DFT results

HSE06 gives BaMoTeO5F2 (P2_1/c) a computed bandgap of 3.90 eV.

HISS gives Cu2ZnSiSe2Te2 (Fmm2) (+1% uniaxial strain along [001]) a computed bandgap of 1.37 eV.

HSE06 predicts that KCe(CO3)2 (C2/c) has a computed bandgap of 4.42 eV.

r²SCAN predicts that Cs2HfWB2O9 (P2_12_12_1) has a computed bandgap of 4.48 eV.

HSE06 gives HfSn2O6 (P4_2/mnm) a computed bandgap of 4.21 eV.

HSE06 predicts that Pd4BiAs (C2/c) has a computed bandgap of 0.00 eV.

HSE06 predicts that boron monosulfide (BS) (P-3m1) has a computed bandgap of 3.00 eV. In experiments on BS (rhombohedral layered r-BS, R-3m), the band gap is 3.1 eV (powder, 300 K, UV-visible absorption spectroscopy).

G0W0 with spin-orbit coupling gives Pt7Hf6SnS28 (R-3) a computed bandgap of 1.97 eV.

HISS gives NaLa2TaO6 (P2_1/c) (+3% uniaxial deformation along [100]) a computed bandgap of 6.51 eV.

r²SCAN gives TmPdGa2 (Cmcm) (remark: 4f levels left out) a computed bandgap of 0.00 eV.

HSE06 predicts that Cs3InF6 (I4/mmm) has a computed bandgap of 6.71 eV.

r²SCAN-L predicts that CuScSn (P6_3mc) (fixed CuTiSn cell) has a computed bandgap of 0.00 eV.

HSE06 predicts that Dy-124 (Ba2DyCu4O8) (remark: 4f levels left out) has a computed bandgap of 0.00 eV.

r²SCAN+rVV10 gives CsMgCl3 (P63/mmc) a computed bandgap of 6.15 eV. In the lab, it shows a band gap of 8.5 eV.

r²SCAN+rVV10 predicts that CrSiTeO7 (P-1) has a computed bandgap of 0.00 eV.

optB88-vdW predicts that Ti5Al2C3 (R-3m) ((11-20) in-plane biaxial strain of +2%) has a computed bandgap of 0.00 eV.